First-principles data

Crystal & Space group & Case & lab value & Theory & Remark & Result \\
\hline
trigonal MgRh₃In₂ & P3̄m1 & - & - & DFT-r2SCAN & - & Mg-site Vzz -0.02 ×10²¹ V/m²; In-site Vzz 0.10 ×10²¹ V/m²; η of the EFG at In 0.00; In quadrupolar coupling magnitude 1.77 MHz; frequency of the uppermost In NQR line 0.296 MHz \\
orthorhombic MnSbSe₃ & Pnma & - & - & r2SCAN+rVV10 & - & N(EF) including spin-orbit coupling 0.23 per eV per atom \\
tetragonal MnNi₆Rh & P4/mmm & - & - & DFT-r2SCAN & - & calculated band-gap energy 0.00 eV \\
trigonal La₂AgIn₃ & P3m1 & - & - & DFT-r2SCAN & - & second-order elastic constant C11 112 GPa; second-order elastic constant C12 48.6 GPa; second-order elastic constant C13 35.6 GPa; second-order elastic constant C33 74.7 GPa; second-order elastic constant C44 45.4 GPa; second-order elastic constant C14 2.8 GPa \\
trigonal CsRb₃Na₈ & P3m1 & - & - & DFT-r2SCAN & - & mean atoms-in-molecules (AIM) charge on Cs 0.49 e; mean atoms-in-molecules (AIM) charge on Rb 0.55 e \\
amorphous HfO2 & - & O vacancy, mean over sites, Fermi level at the valence band's top, against O2 molecules & - & DFT-HSE06 & this method failed its lab check; a learned potential made the glass & formation energy E^f[X^q] at q = +2 -2.81 eV; formation energy E^f[X^q] at q = +1 1.65 eV; formation energy E^f[X^q] at q = 0 5.84 eV; formation energy E^f[X^q] at q = -1 10.80 eV; formation energy E^f[X^q] at q = -2 15.64 eV \\
(H3O)NO3 & R3 & - & (H3O)NO3 (Pna21): volume 9.20 Å³/atom (diffraction) & r2SCAN+rVV10 & - & average volume per atom 8.8 Å³/atom \\
rhombohedral ordered Sn₀.₄Si₀.₁Ge₀.₅ & R3m & - & - & GFN1-xTB (tight binding) & - & elastic constant C44 18.62 GPa; Poisson's ratio νH in the Hill approximation 0.343; HV (empirical estimate) 2.996 GPa; speed of sound (longitudinal, polycrystalline) 3.995 km s⁻¹; shear sound speed (polycrystalline) 1.952 km s⁻¹; θD from the mean sound velocity 215.9 K \\
tetragonal SrYPd₂ & P4/mmm & - & - & DFT-r2SCAN & - & mean atoms-in-molecules (AIM) charge on Sr 1.28 e; mean atoms-in-molecules (AIM) charge on Y 1.67 e; mean atoms-in-molecules (AIM) charge on Pd -1.48 e \\
tetragonal Ba₂PbO₄(110) grown on cubic CdTe(110) & - & - & - & r2SCAN+rVV10 & - & interfacial work of separation 0.59 J/m²; shortest interfacial contact distance 2.19 angstrom; interface dipole -0.67 eV \\
monoclinic PdSnSb & P2₁/c & - & - & DFT-r2SCAN & - & bulk modulus B 89 GPa \\
rhombohedral KSc₂FeO₆ & R3̄ & - & - & CHGNet 0.3.0+D3(BJ) (machine-learned potential) & - & elastic constant C44 28.90 GPa; Poisson's ratio νH in the Hill approximation 0.292; speed of sound (longitudinal, polycrystalline) 6.407 km s⁻¹; shear sound speed (polycrystalline) 3.473 km s⁻¹; θD from the mean sound velocity 489.5 K \\